Q: What does PBEsol give for the Y-Pt compound YPt (Cmcm) (compare: structure)?
A: The PBEsol equilibrium volume is 21.49 Å³/atom and the PBEsol formation energy is -1.217 eV per atom.
Experiment gives YPt (Pnma) a formation enthalpy of -1.078 eV/atom (powder, direct synthesis calorimetry at 1473 K).